Computed values

Calculations on RhNb2Ti5 (Fmm2) with r²SCAN yield a colour parameter L* of 82, a CIE a* of -3, a b* (CIELAB color) of 4 and a C* of 5.
Calculations on Zn5Cu6Mg (P3m1) with r²SCAN yield a density ρ of 7.82 g/cc, a signed distance to the hull of all other phases (positive above) of 55 meV per atom, an atomization energy per atom of 2.78 eV per atom and a DOS at the Fermi level of 0.23 per eV per atom.
Calculations on Cu5Ni5Ce2 (Pmmm) with r²SCAN (remark: the magnetic order is undecided) yield a largest local moment of 0.77 μB, a net magnetization of 0.05 T, a magnitude of the spin polarization at the Fermi level of 30 % and a magnetic energy difference ΔE = E_other − E_FM (lowest-energy other order) of -2 meV per magnetic atom.
Calculations on CaMg3C4O12 (R32) with r²SCAN+rVV10 yield a mean atomic volume of 10.0 A^3/atom. When it is measured, the volume is 10.20 Å³/atom (diffraction).
Calculations on Rh5La (Imma) with r²SCAN yield a ħω_p (intraband, unscreened) of 3.19 eV, a minimum unscreened plasma energy over polarizations of 3.14 eV, a lowest plasmon frequency of 9.91 eV, a −ε_1/ε_2 at 633 nm of 0.40, an α_s (opaque sample) of 30 % and a T_vis of a 10 nm film of 15 %.
With r²SCAN+rVV10, we obtain for the (22-1) surface of GaPSe2S2 (C2) a surface energy γ of 0.55 J/m2.
With PET-OMat-S (machine-learned potential), we obtain for HfAg2 (P4/nmm) (at 2.5 GPa) a frequency of the lowest Γ-point optical mode (negative values denote imaginary frequencies) of 59.21 cm⁻¹.
Calculations on Ni2Ta9Se6 (P-62m) with r²SCAN yield a ⟨q_Bader⟩(Ni) of -1.48 e, a ⟨q_Bader⟩(Ta) of 1.01 e and a ⟨q_Bader⟩(Se) of -1.02 e.
Calculations on FeAl3 (iron trialuminide) (P42/mnm) with HSE06 yield a calculated band gap E_g of 0.65 eV.
Calculations on TiPoO4 (Cc) with r²SCANh (remark: without LO-TO splitting) yield a highest-frequency Γ mode without LO–TO splitting of 742 cm⁻¹.
With PBEsol, we obtain for La6Sb3Se2S (C2/m) (+3% uniaxial strain along [010], other dimensions held) a frequency of the lowest Γ-point optical mode (negative values denote imaginary frequencies) of 54.36 cm⁻¹.
With r²SCAN, we obtain for Sn2La2Sr (P4/mbm) a worst-axis ρ_0λ of 53.7 ×10⁻¹⁶ Ω m².
With r²SCAN, we obtain for CuNiSi (P63/mmc) a NN Ni–Si separation of 2.29 Å and a nearest-neighbour spacing d(Cu–Cu) of 2.47 Å.
With PET-OMat-S (machine-learned potential), we obtain for Cu4U2P5 (I4/mmm) an E_form of -0.51 eV per atom.
With HSE06, we obtain for PtRuZrSc (F-43m) a frequency of the lowest Γ-point optical mode (negative values denote imaginary frequencies) of 107.3 cm⁻¹.
With r²SCAN, we obtain for the gallium-gallium pair (Ga_Sn–Ga_Sn) in rutile tin(IV) oxide (P42/mnm) a binding energy of the complex for Ga_Sn^{0} + Ga_Sn^{0} → (Ga_Sn–Ga_Sn)^{0} (energy cost of separating the pair) of -0.05 eV, a binding energy of the complex for Ga_Sn^{-} + Ga_Sn^{0} → (Ga_Sn–Ga_Sn)^{-} (energy cost of separating the pair) of 0.09 eV and a binding energy of the complex for Ga_Sn^{-} + Ga_Sn^{-} → (Ga_Sn–Ga_Sn)^{2-} (energy cost of separating the pair) of -0.39 eV.